DFT results

Formula; Space group; Case; Theory; Remark; Result; experiment
Hf4AlC3; P63/mmc, no. 194; -; r²SCAN; -; "mass density 11.07 g/cm³; energy relative to the most stable decomposition products 0 meV atom⁻¹; E_coh 7.43 eV/atom; DOS at EF 0.16 per eV per atom"; -
Ba4SrAu5; P4/mmm, no. 123; -; r²SCAN; -; "absorptive part of the interband relative permittivity at 3 eV 3.0; absorptive part of the interband relative permittivity at 5 eV 5.7"; -
Y3Rh2Pd; P4/mmm, no. 123; -; r²SCAN; -; "mean Bader charge on yttrium atoms 1.62 e; mean Bader charge on rhodium atoms -1.68 e; mean Bader charge on palladium atoms -1.51 e"; -
LaCe3Sm2N6; C2/m, no. 12; -; r²SCAN; -; total magnetic moment without the Sm 4f contribution 0.00 μB per formula unit; -
HgMoO4; C2/c; -; r²SCAN+D3(BJ); -; "relative permittivity εr (electronic contribution, averaged over directions) 5.035; polarization-averaged long-wavelength refractive index 2.244"; -
Ta2W5; R-3m; -; EAM (force field); without LO-TO splitting; highest optical phonon frequency at Γ 193 1/cm; -
junction between Ge1−xSnx (x = 0.125) and Si0.0625Ge0.84375Sn0.09375 grown on Si0.59Ge0.41(001); -; -; HSE06 + spin-orbit coupling; -; "conduction-band offset (second layer minus the first layer) 0.0390 eV; valence-band offset (first layer minus the second layer) 0.118 eV; theoretical band gap Eg of the first layer 0.230 eV; theoretical band gap Eg of the second layer 0.388 eV"; -
NaLiMg4In2Se8; Pm; -; LDA; doubtful: it includes the strain energy of another functional's geometry; energy relative to the composition-weighted average of NaMg2InSe4 and LiMg2InSe4 in their Ama2 forms 3.827 meV atom⁻¹; -
glassy Al2HfO5; -; Sb_Hf, ⟨…⟩ over sites; r²SCAN; "the same calculation in HSE06 failed its lab check; a learned potential made the glass"; "(1+/0) level relative to the valence band maximum 2.30 eV; acceptor ionization energy (0/1−) 1.77 eV; (1+/1−) level relative to the valence band maximum 2.03 eV"; -
KLiPuBr5; C2/c, no. 15; -; r²SCAN+U; -; "dNN(Li–Br) 2.51 Å; dNN(Pu–Br) 2.87 Å; dNN(K–Br) 3.28 Å"; -
AgIn3P2Se2; P-4m2, no. 115; -; HSE06; -; "theoretical Eg^dir 0.94 eV; theoretical band gap in the presence of spin-orbit coupling 0.89 eV"; -
Th2Ge; I4/mcm, no. 140; -; r²SCAN; -; V/N 28 Å3/atom; -
La6AgTe8; R-3; -; r²SCAN+rVV10; -; "dNN(Ag–Te) 3.10 Å; dNN(La–Te) 3.20 Å"; -
ZnCN2; I-42d, no. 122; -; r²SCAN; -; "shear modulus of elasticity 24 GPa; elastic modulus (E) 65 GPa"; -
NbAsO4; P-1, no. 2; -; r²SCAN; -; "hole effective mass along a direction 8° from [101] 1.3 m_e; hole effective mass along a direction 22° from [10−1] 2.8 m_e; hole mass 16° off the (010) normal 7.7 m_e"; -
InGeO3; P-31m, no. 162; F_O; HSE06; further charges may be stable; "(1+/0) level relative to the valence band maximum 2.69 eV; donor ionization energy (1+/0) 0.05 eV"; -
Ti(N3)Cl3; P-1; -; r²SCAN+rVV10 and r²SCAN; -; "electron polaron coupling constant α 5.32; electron polaron binding energy 261 meV; average ħω_LO 45 meV"; -
Zr2PdSi2; Immm, no. 71; +2% axial strain in the [010] direction; r²SCAN; -; "lattice parameter a 3.781 Å; b 5.515 Å; lattice parameter c 8.222 Å; mass density 6.683 g/cm³; average nearest-neighbor distance 2.567 Å; minimum first-shell distance around Pd 2.452 Å"; -
Ba2SnO4; Pbam; -; SevenNet-l3i5 (machine-learned potential); -; V/N 18 Å3/atom; Ba2SnO4 (I4/mmm): volume = 16.17 Å³/atom (diffraction)
LaMgPdZn2; Imm2, no. 44; -; r²SCAN; -; "stiffness matrix element C44 33.2 GPa; stiffness matrix element C55 29.6 GPa; stiffness matrix element C66 24.0 GPa"; -
Rb2BaSnO4; I-4, no. 82; -; r²SCAN; -; "hull distance 90 meV atom⁻¹; E_coh 4.23 eV/atom; mass density 4.45 g/cm³; formation energy per atom including spin-orbit coupling -1.963 eV/atom"; -
Y3AuIn3Ge2; P-62m, no. 189; -; r²SCAN; -; "real part of the relative permittivity at 633 nm 5.7; ε2 at 633 nm 22"; -
Sr2Pd4AlSn3; P-4m2, no. 115; -; r²SCAN; -; V/N 22 Å3/atom; -
Sc3GaO6; Cmc21, no. 36; 600 K; r²SCAN; -; "frequency at 50% cumulative lattice thermal conductivity 84 1/cm; frequency at 90% cumulative lattice thermal conductivity 291 1/cm"; -
Y2ZnGa9; P4/mmm, no. 123; -; r²SCAN; -; ρλ figure of merit along the worst transport axis 20.8 ×10⁻¹⁶ Ω m²; -
a-HfO2 with a Tl3La overlayer; -; -; r²SCAN; "a learned potential made the glass; this method failed a lab check: effective work function on HfO₂"; effective metal work function 3.397 eV; -
AgAuZnCl4; I-4, no. 82; -; TM; doubtful: it relaxed to a cell whose proportions differ from the given one's by over 8%; V/N 23 Å3/atom; -
Zr8C4S; P-4m2, no. 115; -; LDA; -; density of states N(E) averaged over approximately EF ± 0.4 eV 0.519 states/eV per atom; -
Al6C3N2; R-3m; Mg on Al's site, site 6c at 0 0 0.31, in the growth that favours it most; r²SCAN with HSE06 band edges; "further charges may be stable; Its formation energy is below zero at every Fermi level, so either the crystal takes up this defect in bulk, or a competing phase that would limit it isn't listed"; formation energy with the Fermi level at midgap -0.48 eV; -
Zr3Co3Ga; Cmcm, no. 63; -; r²SCAN; -; "Zr 4d projected DOS at the Fermi level (states/eV per Zr atom) 0.71; Co 3d projected DOS at the Fermi level (states/eV per Co atom) 0.59; Ga 4s projected DOS at the Fermi level (states/eV per Ga atom) 0.023; Ga 4p projected DOS at the Fermi level (states/eV per Ga atom) 0.37"; -
SrMgSn(PO4)2; P-1, no. 2; -; r²SCAN; -; V/N 15 Å3/atom; -
C8H9NSe; P-1, no. 2; -; vdW-DF3-opt1; -; theoretical electronic band gap 2.0 eV; -